Values from experiment

composition	cell volume (measured)
Bi2S3 (Pnma, 20 atoms per cell, diffraction)	502.3 Å³, or 25.11 Å³ per atom
WAl12 (WAl12 type, Im-3, 26 atoms per cell)	435.5 Å³, or 16.75 Å³ per atom
Nb3Br8 (R-3m, hexagonal axes, Z = 6, diffraction)	1692 Å³, or 25.64 Å³ per atom
BaNd2PdO5 (P4/mbm, 18 atoms per cell, X-ray diffraction)	267.9 Å³, or 14.88 Å³ per atom
HoBe13 (NaZn13 type, Fm-3c, Z = 8)	1067 Å³, or 9.53 Å³ per atom
La2Pd2O5 (P42/m, 18 atoms per cell, powder)	251 Å³, or 13.95 Å³ per atom
ZrB12 (D2f, Fm-3m, Z = 4)	408.5 Å³, or 7.86 Å³ per atom
Sr3Ti2O7 (I4/mmm, 24 atoms per cell, Rietveld refinement of powder X-ray diffraction)	309.5 Å³, or 12.90 Å³ per atom
Fe2C9O12 (Pm-3, Z = 4, 298 K, diffraction)	1173 Å³, or 12.75 Å³ per atom
C3H4O2 (P212121, 72 atoms per cell, 150 K, diffraction)	582.8 Å³, or 8.09 Å³ per atom
YZn5 (P6/mmm, 6 atoms per cell, diffraction)	102 Å³, or 17.00 Å³ per atom
H10C2N2Cl2O (P21/c, Z = 4, 150 K, diffraction)	630 Å³, or 9.26 Å³ per atom
AlCuAsO5 (P21/c, 32 atoms per cell, diffraction)	415 Å³, or 12.97 Å³ per atom
MnH11C5NO6 (Cc, 96 atoms per cell, diffraction)	912.3 Å³, or 9.50 Å³ per atom
Zr5AlSn3 (P63/mcm, Z = 2, polycrystal, X-ray powder diffraction)	377.3 Å³, or 20.96 Å³ per atom
K2Te (cF12, Fm-3m, 12 atoms per cell)	545.3 Å³, or 45.44 Å³ per atom
K2PtCl6 (Fm-3m, Z = 4)	925.4 Å³, or 25.71 Å³ per atom
V6PbO11 (P63/mmc, 36 atoms per cell, diffraction)	391.6 Å³, or 10.88 Å³ per atom
Be13Zr (D2_3, Fm-3c, Z = 8)	1013 Å³, or 9.05 Å³ per atom
NbSi2 (C40, P6222, Z = 3, single crystal, single-crystal X-ray diffraction)	131.4 Å³, or 14.60 Å³ per atom
SiSn6O8 (P63mc, Z = 2, diffraction)	563.2 Å³, or 18.77 Å³ per atom
MgV2O4 (spinel, Fd-3m, 56 atoms per cell)	597.6 Å³, or 10.67 Å³ per atom
AlBiTeCl4 (I-4, Z = 8, diffraction)	1725 Å³, or 30.81 Å³ per atom
Y2CoGa8 (Ho2CoGa8 type, P4/mmm, Z = 1)	197.2 Å³, or 17.92 Å³ per atom